r2SCAN+rVV10 predicts that trigonal SrMgCdBr$_6$ in P$\bar{3}$1c has a Br quadrupolar coupling magnitude of 119 MHz and a frequency of the uppermost Br NQR line of 60.5 MHz.
r²SCAN predicts that Sc6NbIn5 in Cmmm has a net magnetic moment μ of 0.00 μB/atom.
r²SCAN gives tetragonal TaMn$_2$Pt$_9$ in P4/mmm a number of 5d electrons per tantalum atom in filled states of 3.8, a Ta 5d-band center vs. E$_F$ (occupied states) of -4.11 eV, a number of 3d electrons per manganese atom in filled states of 5.5, a Mn 3d-band center vs. E$_F$ (occupied states) of -2.87 eV, a number of 5d electrons per platinum atom in filled states of 9.0 and a Pt 5d-band center vs. E$_F$ (occupied states) of -3.61 eV.
r2SCAN with HSE06 band edges gives a phosphorus vacancy (VP) in monoclinic Mg$_2$Si$_2$AsP$_3$ in C2 (4c lattice site at (0.25, 0.26, 0.71) in reduced coordinates) (remark: further charges may be stable) a FWHM at 300 K of the luminescence from hole capture by a centre of charge 0 of 0.31 eV.
PBEsol gives orthorhombic dinickel silicide a cell volume per atom of 10.6 A^3/atom. When it is measured, the volume is 10.87 Å³/atom (diffraction).
HSE06 gives rhombohedral BaCu$_4$Sb$_2$ in R$\bar{3}$m a theoretical E$_{gap}$ with SO coupling of 0.00 eV.
r²SCAN gives CaB2S3O13 in P21/m a theoretical minimum direct band gap of 7.35 eV.
r²SCAN gives the (1 1 1) surface plane of cubic Ca$_2$BiO$_4$ in Fd$\bar{3}$m (outermost layer 2.5 O (out of 4 O), subsurface 3 Ca, from the bulk band edges) a surface ionization energy of 6.25 eV.
r²SCAN predicts that rhombohedral BaAl$_2$O(BO$_3$)$_2$ in R32 has a stiffness matrix element C$_{11}$ of 192 GPa, a stiffness matrix element C$_{12}$ of 57.8 GPa, a stiffness matrix element C$_{13}$ of 71.3 GPa, a stiffness matrix element C$_{33}$ of 120 GPa, a stiffness matrix element C$_{44}$ of 12.8 GPa and a stiffness matrix element C$_{14}$ of 6.7 GPa.
r²SCAN predicts that Bi3Sb2Se in Immm has a crystal density of 8.500 g/cm3, a nearest-neighbor distance averaged over all atoms of 3.121 angstrom, a lattice parameter a of 4.505 angstrom, a cell length b of 6.295 angstrom, a length of lattice vector c of 13.08 angstrom and an average nearest-neighbor distance at the 6-coordinate Bi site of 3.139 angstrom.
r²SCAN predicts that InTaF6 in P1 has a formation energy relative to the convex hull of 0.0 meV/atom, a cohesive energy of 5.09 eV/atom, a crystal density of 5.21 g/cm3 and a formation energy per atom including spin-orbit coupling of -3.127 eV/atom.
PBEsol predicts that orthorhombic IrAl$_2$ in Immm has a lowest zone-center optical phonon frequency (negative if imaginary) of 172.6 cm⁻¹.
r²SCAN gives Y3Mg2Pt3 in P63/mcm a reflectivity at 450 nm of 37 %, a reflectivity at 550 nm of 59 %, a reflectivity at 633 nm of 60 % and a reflectivity at 650 nm of 61 %.
r2SCAN+rVV10 gives Fd-3m ZnGa2O4(100) on Fm-3m Au(100) (remark: an idealized interface; this method failed its lab check) a reciprocal of the frozen-ion interface capacitance per unit area of -1.4 m²/F and an interface contribution to EOT (frozen ions) of -0.5 angstrom.
Tersoff (force field) gives 4H-germanium (uniaxially strained by +1% along [0001]) a strain energy of 1.083 meV/atom and a uniaxial stress (tension positive) of 1.526 GPa.
r2SCAN+rVV10 gives orthorhombic Ba$_5$P$_2$O$_2$ in Ima2 a root-mean-square displacement of oxygen atoms along a at 298 K of 0.169 angstrom, an O rms displacement from equilibrium along b, ⟨u_b²⟩^(1/2), at 298 K of 0.119 angstrom and a u$_{rms}$ of O along c at 298 K of 0.128 angstrom.
r2SCAN+rVV10 gives Ba5SnS6 in C2/m a stiffness matrix element C$_{44}$ of 36.3 GPa, a stiffness matrix element C$_{55}$ of 36.4 GPa, a stiffness matrix element C$_{66}$ of 26.3 GPa, a stiffness matrix element C$_{15}$ of -13.9 GPa, a stiffness matrix element C$_{25}$ of 13.4 GPa and a stiffness matrix element C$_{35}$ of -0.1 GPa.
r2SCAN+SOC gives holes in the valence band of monoclinic BaBeSiO$_4$ in Cm a Seebeck coefficient S at T = 300 K and doping concentration 1e+18 cm⁻³ of 679 uV/K, a Seebeck coefficient S at T = 300 K and doping concentration 1e+19 cm⁻³ of 481 uV/K, a Seebeck coefficient S at T = 300 K and doping concentration 1e+20 cm⁻³ of 287 uV/K and a Seebeck coefficient S at T = 300 K and doping concentration 1e+21 cm⁻³ of 118 uV/K.
r²SCAN predicts that orthorhombic thallous perchlorate (TlClO$_4$) in Pnma has a Fröhlich coupling constant α for electrons of 6.52, a hole Fröhlich coupling constant of 12.2 and a mean energy of the longitudinal polar phonons of 20 meV.
MS-B86bl gives hexagonal SrPdP in P6$_3$/mmc a cell volume per atom of 22.4 A^3/atom.
r²SCAN gives hexagonal ScRhGe in P$\bar{6}$2m a number of 4p electrons per germanium atom in filled states of 3.1 and a Ge 4p-band center vs. E$_F$ (occupied states) of -3.19 eV.
r2SCAN+rVV10 predicts that rhombohedral Sn$_2$SbSe in R$\bar{3}$m has a net magnetic moment μ of 0.00 μB/atom.
r²SCAN predicts that D03 Fe$_3$Ga has a net magnetic moment μ of 1.91 μB/atom.
r²SCAN gives HoRhSn in P-62m a cell volume per atom of 20.6 A^3/atom. As measured, HoRhSn (P-62m) has a volume of 20.66 Å³/atom (diffraction).